Simulation summary

With r2SCAN+rVV10 with HSE06 band edges, we obtain for V_Pt in 1T-PtS2 (growth conditions giving the lowest defect formation energy) (remark: further charges may be stable) a defect formation energy of the +2 charge state for E_F at the valence band edge of 2.78 eV, a defect formation energy of the +1 charge state for E_F at the valence band edge of 3.19 eV, a defect formation energy of the 0 charge state for E_F at the valence band edge of 2.87 eV, a defect formation energy of the -1 charge state for E_F at the valence band edge of 3.76 eV, a defect formation energy of the -2 charge state for E_F at the valence band edge of 4.61 eV and a defect formation energy of the -3 charge state for E_F at the valence band edge of 5.84 eV. With hybrid DFT (HSE06), we obtain for Ir2Cu3Al5 (C2/m) a DOS within ~0.4 eV of E_F of 0.265 states/eV per atom. With r2SCAN with HSE06 band edges, we obtain for Bi vacancy in Bi12GeO20 (I23) (in the growth that favours it most) (remark: further charges may be stable) a defect formation energy of the +3 charge state for E_F at the valence band edge of 2.72 eV, a defect formation energy of the +2 charge state for E_F at the valence band edge of 2.13 eV, a defect formation energy of the +1 charge state for E_F at the valence band edge of 2.76 eV, a defect formation energy of the 0 charge state for E_F at the valence band edge of 3.95 eV, a defect formation energy of the -1 charge state for E_F at the valence band edge of 5.40 eV and a defect formation energy of the -3 charge state for E_F at the valence band edge of 7.54 eV. With DFT (r2SCAN), we obtain for CaCo3Si2 (P6/mmm) an enthalpy of formation of -0.37 eV per atom. With DFT (r2SCAN), we obtain for Ca2PdAu (Fm-3m, No. 225) a mean net atomic charge of Ca from Bader analysis of 1.36 e, a mean net atomic charge of Pd from Bader analysis of -1.32 e and a mean net atomic charge of Au from Bader analysis of -1.41 e. Calculations on SrLuAgSe3 (Cmcm, No. 63) with BEEF-vdW yield an enthalpy of formation of -1.46 eV per atom. With DFT (r2SCAN), we obtain for Pt_La in amorphous LaO (atomic ratio La:O = 40:60) (mean of the individual site values) (remark: the same calculation in HSE06 failed its lab check; a learned potential made the glass) a (+/0) charge transition level above the VBM of 1.06 eV, a (0/-) charge transition level above the VBM of 1.04 eV, a (-/2-) charge transition level above the VBM of 2.28 eV, a (2-/3-) charge transition level above the VBM of 1.57 eV, a (+/-) charge transition level above the VBM of 1.05 eV and a (-/3-) charge transition level above the VBM of 1.93 eV. Experimentally, SrAl2O4 (P21) has a refractive index of 1.649 (at 589 nm, least principal value). Calculations on SrAl2O4 (Pnma, No. 62) with r2SCAN+D3(BJ) yield a lowest ω_opt(Γ) (< 0 if imaginary) of 107.2 1/cm, an average ε_∞ of 3.404 and a static refractive index n(0) averaged over directions of 1.845. With DFT (r2SCAN), we obtain for Ru4RhGa5 (P4/mmm) an interband imaginary permittivity ε″ at 3 eV of 12 and an interband imaginary permittivity ε″ at 5 eV of 5.5. With DFT (r2SCAN), we obtain for MgIr3B (R-3m, No. 166) an unscreened free-electron (Drude) plasma energy of 3.86 eV, a smallest principal Drude plasma energy ħω_p of 3.51 eV, a lowest volume plasmon energy E_p of 23.81 eV, a plasmonic quality factor −ε_1/ε_2 at 633 nm of 0.28, a solar absorptivity of the opaque material of 40 % and a visible light transmission (VLT) through a 10 nm film of 26 %. In experiments on Ta (Im-3m), the volume is 18.06 Å³/atom (diffraction). Calculations on bcc Ta with DFT-LDA yield a volume per atom of 17.1 Å³ per atom. With r2SCAN+rVV10, we obtain for C6H4Cl2N2O (C2/c, No. 15) a convex hull distance ΔE_hull of 250 meV/atom, an E_coh of 4.91 eV per atom and a mass per unit volume of 1.85 g/cm³. With r2SCAN+rVV10, we obtain for K2AuP (Cmcm, No. 63) a m_e* along c of 0.14 mₑ, an electron effective mass m_e* along the a direction of 0.65 mₑ and a b-axis electron effective mass of 0.80 mₑ. With DFT (r2SCAN), we obtain for HfP (Fm-3m, No. 225) a volume per atom of 17.8 Å³ per atom. With r2SCAN+rVV10, we obtain for Bi3PtO7 (C2221, No. 20) a mass per unit volume of 10.08 g/cm³, an E_compound − E_competing phases of 53 meV/atom, an E_coh of 4.18 eV per atom and a N(E_F) of 0.31 per eV per atom. With r2SCAN+U, we obtain for Ca4Mn3SbO12 (P-1, No. 2) a theoretical SOC-corrected band gap of 0.00 eV.